First-principles data

We ran r²SCAN on Ag2Yb in No. 74 and found that its C11 is 100 GPa, its C12 is 39.4 GPa, its C13 is 75.5 GPa, its C22 is 80.4 GPa, its C23 is 39.1 GPa and its C33 is 102 GPa.

When Ag4Bi3InS8 in R-3m is calculated with HSE06 + SOC, the undoped conductivity σ divided by scattering time τ at 300 K is 0.39 ×10¹⁸ per Ω m s, the undoped conductivity σ divided by scattering time τ at 600 K is 2.0 ×10¹⁸ per Ω m s and the undoped conductivity σ divided by scattering time τ at 900 K is 4.5 ×10¹⁸ per Ω m s.

We ran r2SCAN+rVV10 on F-43m BeTe(110) on P-4m2 InGaP2(100) [zincblende (110)], fit 2 and found that its work of separation is 1.55 J/m², its closest atomic contact across the interface is 2.13 angstrom and its potential energy step across the interfacial dipole layer is -0.23 eV.

When NdBO3(011) on ScAl3N4(010) [wurtzite (11-20)] is calculated with r2SCAN+rVV10, the work of separation is 1.14 J/m², the minimum distance across the interface d_min is 1.87 angstrom and the dipole potential step across the interface is -1.15 eV.

When a vacant Si site in Al2Ru3Si3 in No. 2 (2i site at (0.27, 0.03, 0.52)) is calculated with r2SCAN with HSE06 band edges, the charge-state transition level (3-/4-) referenced to the VBM is 0.03 eV and the charge-state transition level (3-/4-) under the CBM is 0.57 eV.

We ran r2SCAN+rVV10 on Ca6P3N in No. 148 and found that its EFG V_zz (P) is -1.63 ×10²¹ V/m² and its phosphorus electric field gradient (EFG) asymmetry parameter is 0.92.

When ZnMnF5 in P21/c is calculated with HSE, the calculated minimum direct band gap is 3.92 eV.

When CsTi2Cl7 in P21/m is calculated with r2SCAN+U+rVV10, the ⟨V_Bader⟩(Cs) is 36.8 Å³, the ⟨V_Bader⟩(Ti) is 9.5 Å³ and the ⟨V_Bader⟩(Cl) is 29.8 Å³.

We ran r²SCAN on C4H6AgN3 in I-42d (remark: signs depend on the cell's orientation) and found that its d14 coefficient for second-harmonic generation is -0.47 pm/V.

We ran GGA-PBEsol on PdRh2La2 in No. 127 and found that its softest optical mode frequency at q = 0 (negative if unstable) is 25.35 cm⁻¹.

We ran r2SCAN+D4 on famatinite Cu3SbS4 and found that its enthalpy of formation is -0.37 eV atom⁻¹. In experiments on it, the formation enthalpy is -248 kJ/mol (powder, 298 K, EMF).

We ran r2SCAN+rVV10 on CsGeClF2 in No. 11 and found that its EFG V_zz (F) is 10.5 ×10²¹ V/m² and its fluorine electric field gradient (EFG) asymmetry parameter is 0.05.

When NiMg3Cl8 in No. 166 is calculated with HSE, the highest Ni on-site moment magnitude within atom-centered spheres is 1.69 μB.

We ran rev-vdW-DF2 on the NaAsS2 (001) surface in No. 15 (11.0 Å thick) and found that its calculated minimum vertical band gap is 1.188 eV. When bulk NaAsS2 (P21/c) is measured, the band gap is 2.23 eV.

We ran r²SCAN on Hf2Ge in No. 140 (ε_[110] = +0.5%, uniaxial) and found that its average lateral strain is -0.115 %.

We ran r²SCAN on CaMgRh in Pnma and found that its Ca 3d partial density of states at the Fermi level per eV per Ca atom is 0.28 and its Rh 4d partial density of states at the Fermi level per eV per Rh atom is 0.29.